Calculated properties

| Crystal | Symmetry | Theory | Result | expt. |
|---|---|---|---|---|
| BeMn$_2$O$_4$ | Pnma | r2SCAN+U | E$_{hull}$ (compound itself excluded from the hull) 31 meV/atom | - |
| Ag$_3$Hg$_2$In$_3$Te$_8$ | P$\bar{4}$ | r2SCAN+rVV10 | mass per unit volume 6.43 g/cm^3; E$_{hull}$ (compound itself excluded from the hull) 2 meV/atom; cohesive energy per atom 2.72 eV per atom | - |
| La$_2$NiOsSi$_6$ | Amm2 | DFT (PBEsol) | volume 17.2 Å^3/atom | - |
| Zn(IO$_3$)$_2$ | P2$_1$ | r2SCAN, for one domain at 0 K | magnitude of the longitudinal piezoelectric coefficient d$_{33}$ along c 0.0 pC/N | - |
| LiAlO$_2$ | I4$_1$/amd | HSE06@PBE | calculated E$_g$^dir 8.365 eV | - |
| Tm$_2$TeS$_2$ | Immm | r2SCAN meta-GGA | mass per unit volume 6.12 g/cm^3; E$_{hull}$ (compound itself excluded from the hull) -3 meV/atom | - |
| Pd$_5$HgSe | P4/mmm | phonons alone in PBEsol, at 300 K | electron λ$_{mfp}$(300 K) 16.3 nm | - |
| SrZnBiH | P6$_3$mc | r2SCAN meta-GGA | mass per unit volume 6.57 g/cm^3; cohesive energy per atom 2.60 eV per atom | - |
| Er$_2$Rh$_3$Ge | R$\bar{3}$m | r2SCAN meta-GGA | mass per unit volume 11.47 g/cm^3; D(E$_F$) 0.53 per eV per atom | - |
| SrMgH$_4$ | Cmc2$_1$ | r2SCAN, for one domain at 0 K | magnitude of the longitudinal piezoelectric coefficient d$_{33}$ along c 19.3 pC/N | - |
| SrCoSi | P4/nmm | DFT (PBEsol) | ρ(300 K) for 8 nm × 8 nm wire 29.2 uOhm cm | - |
| WSiC$_2$ | R3m | DFT (PBEsol) | lowest Γ-point phonon frequency excluding acoustic modes (imaginary reported as negative) 133.2 cm⁻¹ | - |
| AgBi$_3$S$_5$ | C2/m | r2SCAN+D4 | volume 24.6 Å^3/atom | volume = 24.56 Å³/atom (293 K, diffraction) |
| CsHgAs | C2/m | r2SCAN meta-GGA | calculated minimum direct band gap 0.80 eV | - |
| TeO$_2$ | P4$_3$2$_1$2 | DFT (PBE) | low-frequency dielectric constant 24.2 | static permittivity = 23.4 (single crystal, 298 K) |
| MgRhAl | P4/nmm | r2SCAN+rVV10 | volume 15.5 Å^3/atom | - |